Calculated properties

Calculations on KNdC2O6 in Pmn21 with r2SCAN yield an E_f of -2.30 eV atom⁻¹.

Calculations on SnIn15Mg4 in P4/mmm with r2SCAN yield an E_f of -0.04 eV atom⁻¹.

Calculations on SiSe2 in I-42d with PBEsol yield an E_f of -0.40 eV atom⁻¹. Measurements on SiSe2 (Ibam) find a formation enthalpy of -180 kJ/mol (298 K, thermochemical tables).

With r2SCAN, we obtain for CuAl in P6/mmm an E_f of -0.17 eV atom⁻¹. In the lab, CuAl (η2, C2/m) shows a formation enthalpy of -39.9 kJ/mol.

With r2SCAN, we obtain for Sn18Al14La6Ge2Sb19 in P-3m1 an E_f of -0.39 eV atom⁻¹.

Calculations on GaAl2PdSr2 in P-6m2 with vdW-DF2 yield an E_f of -0.62 eV atom⁻¹.

With r2SCAN+rVV10, we obtain for InBiNa2I6 in R3 an E_f of -0.86 eV atom⁻¹.

With BLYP, we obtain for PdFeBaP2 in F222 (remark: doubtful: it includes the strain energy of another functional's geometry) an E_f of -0.67 eV atom⁻¹.

Calculations on Au3Sn in Pmmn with r2SCAN yield an E_f of -0.01 eV atom⁻¹.

Calculations on ThCr2Si2-type BaCo2As2 in I4/mmm with r2SCAN yield an E_f of -0.63 eV atom⁻¹.

Calculations on SrBa3O4 in Cmmm with r2SCAN yield an E_f of -2.79 eV atom⁻¹.

Calculations on FeBaSi4O10 in P4/ncc with r2SCAN+rVV10 yield an E_f of -2.92 eV atom⁻¹.

Calculations on LaCaSiI3 in P-3m1 with r2SCAN yield an E_f of -1.56 eV atom⁻¹.

Calculations on VBaO3 in Pm-3m with r2SCAN+U yield an E_f of -2.86 eV atom⁻¹.

Calculations on CrMo3B4 in Amm2 with r2SCAN yield an E_f of -0.47 eV atom⁻¹.

With r2SCAN, we obtain for CoCeSi3 in I4mm an E_f of -0.65 eV atom⁻¹.

Calculations on Na4Br3I in I-42m with PBEsol yield an E_f of -1.52 eV atom⁻¹.

With r2SCAN+rVV10, we obtain for Ti3CsTe3 in P63/m an E_f of -0.94 eV atom⁻¹.

Calculations on Cu2ScCaSi2 in P-3m1 with r2SCAN yield an E_f of -0.57 eV atom⁻¹.

With r2SCAN+rVV10, we obtain for Rb4La3CeSe8 in R-3m an E_f of -2.07 eV atom⁻¹.

With SevenNet-l3i5 (machine-learned potential), we obtain for CuNO3 in R-3c an E_f of -0.21 eV atom⁻¹.

Calculations on ReK2Cl2F4 in P21/m with r2SCAN yield an E_f of -2.34 eV atom⁻¹.

Calculations on Ni9Hf2La in R-3m with r2SCAN yield an E_f of -0.37 eV atom⁻¹.

With PET-OMAD-S (machine-learned potential), we obtain for AlWNbTi in I4/mmm an E_f of -0.22 eV atom⁻¹.